r²SCAN run on Ba2AlTaO6 (space group Fm-3m), temperature: 300 finished: max. principal κL (300 K, BTE, r2SCAN) = 8.90 W/m-K, Tr(κL)/3 of the isotopically pure material at 300 K (BTE, r2SCAN functional) = 8.94 W/m-K, four-phonon scattering fraction for heat-carrying modes at 300 K from the Boltzmann transport equation with r2SCAN = 4 %, mean free path above which phonons carry half of the heat at 300 K (Boltzmann transport, r²SCAN) = 54.6 nm, aa component of the lattice thermal conductivity tensor at 300 K (BTE with r2SCAN force constants) = 8.90 W/m-K, lattice contribution to the thermal conductivity along b at 300 K (Boltzmann transport, r2SCAN meta-GGA) = 8.90 W/m-K
PBE run on TaSiB2 (space group R-3m) (remark: doubtful: it includes the strain energy of another functional's geometry) finished: enthalpy of formation = 0.33 eV/atom
r²SCAN run on Cu5ZnO8 (space group I-4m2) finished: enthalpy of formation = -0.78 eV/atom
r²SCAN run on Li2LaSe2I (space group P-3m1) finished: calculated density = 4.56 g/cm3, decomposition energy ΔEd (compound minus competing phases) = 28 meV per atom, energy of cohesion = 4.01 eV/atom
PBE run on ZrSnS4 (space group I-4) (remark: doubtful: it relaxed to a cell whose proportions differ from the given one's by over 8%) finished: atomic volume = 32.0 A^3/atom
optB88-vdW run on PdPtSTe (space group R3m), free-standing 2D crystal, 2 layers thick finished: cleavage energy Ecl = 0.68 J m-2
PBE run on ScGaN2 (space group C2/m) finished: static εr = 132.0
r2SCAN+rVV10 run on beta-palladium monohydride finished: atomic volume = 8.5 A^3/atom; vs expt.: volume 8.52 Å³/atom (diffraction)
PBE+U run on Cs2NiF5 (space group P4/mmm) finished: calculated density = 3.93 g/cm3
HSE06 run on Cs2HgZnF6 (space group Fm-3m) finished: atomic volume = 17.2 A^3/atom
PBE run on sodium niobium oxide (space group Pnma) finished: calculated density = 4.35 g/cm3, decomposition energy ΔEd (compound minus competing phases) = 167 meV per atom, energy of cohesion = 5.84 eV/atom; vs expt.: NaNbO3 (lueshite, Pbcm): density 4.44 g/cm³
PBE+D3(BJ) run on Na2Au3 (space group Immm), (100) face, slab thickness = 4.8 Å (remark: doubtful: it includes the strain energy of another functional's geometry) finished: specific surface energy = 0.94 J m-2
PBE run on YSb(BO3)2 (space group R-3) finished: enthalpy of formation = -2.41 eV/atom
PET-OMAD-S+D3(BJ) (machine-learned potential) run on Cd3F2Br2Cl2 (space group Fmmm), ε_[010] = +2%, uniaxial finished: strain energy = 1.481 meV per atom, σ (uniaxial, tension positive) = 0.843 GPa
r²SCAN run on WCo2ZnAl4 (space group I4/mmm) finished: calculated density = 7.61 g/cm3, energy of cohesion = 4.46 eV/atom, N(EF) = 0.09 per eV per atom
PBEsol on HSE06 bands+SOC run on TiSiC2 (space group P-4m2) finished: electron mobility along the c axis at 300 K = 1302 cm²/Vs, Tr(μh)/3 at T = 300 K = 174.9 cm²/Vs, basal-plane hole mobility at 300 K = 107.9 cm²/Vs, hole mobility along the c axis at 300 K = 308.9 cm²/Vs, in-plane averaged hole mobility μh (strained plane, T = 300 K) = 208.4 cm²/Vs, hole drift mobility perpendicular to the plane of strain (T = 300 K) = 107.9 cm²/Vs
r²SCAN run on ScCuGe (space group P-62m) finished: magnetic moment = 0.00 μ_B/atom
HSE06 run on LMP (space group Pnma) finished: enthalpy of formation = -2.40 eV/atom
r2SCAN+U run on NaFe2O4 (space group P-1) finished: calculated density = 3.94 g/cm3
r2SCAN, from the optical spectrum run on NaW2O6 (space group Fm-3m) finished: intraband plasma energy ħω_p = 4.61 eV
PBEsol run on SnGe (space group P3m1) finished: a = 4.309 Å, lattice parameter c = 14.22 Å
PET-OMat-S+D3(BJ) (machine-learned potential) run on WSeTe, free-standing 2D crystal, bilayer, parallel stacking, Te above a hollow site finished: bilayer E_bind per unit area = 0.568 J m-2
r²SCAN run on NiBe5B2 (space group I4/mcm) finished: energy width of the hyperbolic regime = 0.00 eV, chroma = 9, L* value = 80, CIELAB red–green component = -1, color coordinate b* = 9, lowest principal plasma energy = 4.99 eV
r²SCAN run on Ta2MoTc (space group Fm-3m) finished: calculated density = 14.17 g/cm3, decomposition energy ΔEd (compound minus competing phases) = 7 meV per atom, energy of cohesion = 7.34 eV/atom, N(EF) = 0.56 per eV per atom
LDA run on Ti2NbCN2 (space group I4/mmm) finished: enthalpy of formation = -1.62 eV/atom
r²SCAN run on cubic perovskite caesium calcium fluoride (space group Pm-3m) finished: electron effective mass = 0.45 m_e
r2SCAN+rVV10 run on vanadium dibromide (space group P-3m1) finished: calculated density = 4.64 g/cm3, decomposition energy ΔEd (compound minus competing phases) = -181 meV per atom, energy of cohesion = 3.91 eV/atom; vs expt.: density 4.58 g/cm³ (hexagonal), cohesive energy 3.81 eV per atom (heats of formation)
r²SCAN run on YRh4Al6 (space group P-6m2) finished: atomic volume = 16.0 A^3/atom
r²SCAN run on KAgO2 (space group Cmcm) finished: rigidity modulus = 16 GPa, tensile modulus = 43 GPa
r2SCAN+rVV10 run on Eu2CoO4 (space group I4/mmm) finished: rigidity modulus = 103 GPa, tensile modulus = 259 GPa
MACE-MPA-0 (machine-learned potential) run on Ba2ScTaO6 (space group P4/mmm) (remark: without LO-TO splitting) finished: maximum zone-center phonon frequency (no LO-TO splitting) = 732 1/cm
r2SCAN+D4 run on Ga2SiBr6 (space group P-1) finished: calculated density = 3.48 g/cm3